First-principles data

| Formula | Space group | Case | Functional | Mean atomic volume [Å³/atom] | experimental value |
|---|---|---|---|---|---|
| B2 ZnY | - | - | DFT-PBE | 23.1 | volume = 22.56 Å³/atom (diffraction) |
| HfNiSi | F-43m | - | DFT-PBEsol | 15.6 | - |
| Li5MgGaAl | R3m | - | DFT-r2SCAN | 17.1 | - |
| TiN | - | at 4.5 GPa | RPBE | 9.6 | TiN (Fm-3m) at ambient pressure: volume = 9.49 Å³/atom (diffraction) |